monoclinic TlCeP2S7 (P21/c) was studied in r2SCAN+rVV10, where its V/N equals 24 Å3/atom.
cubic IrRhZnAl (F-43m) was studied in DFT-r2SCAN, where its V/N equals 13 Å3/atom.
In the lab, LaNi5 (P6/mmm) shows a volume of 14.42 Å³/atom (diffraction). CaCu5-type lanthanum pentanickel was studied in LAK, where its V/N equals 15 Å3/atom.
Within DFT-PBEsol, orthorhombic CuIrAl10 (Pmmm) ((2,2) superlattice) is found to have a V/N of 15 Å3/atom.
As measured, Na2CaP2S6·8H2O (C2/c) has a volume of 12.41 Å³/atom (223 K, diffraction). Within r2SCAN+rVV10, monoclinic Na2CaP2S6·8H2O (C2/c) is found to have a V/N of 12 Å3/atom.
rhombohedral CsHgN3O6 (R3) was studied in BEEF-vdW, where its V/N equals 17 Å3/atom.
monoclinic La5Rh2Ga5 (C2/m) was studied in DFT-r2SCAN, where its V/N equals 25 Å3/atom.
Within DFT-r2SCAN, tetragonal LaCo2B2 (I4/mmm) is found to have a V/N of 13 Å3/atom.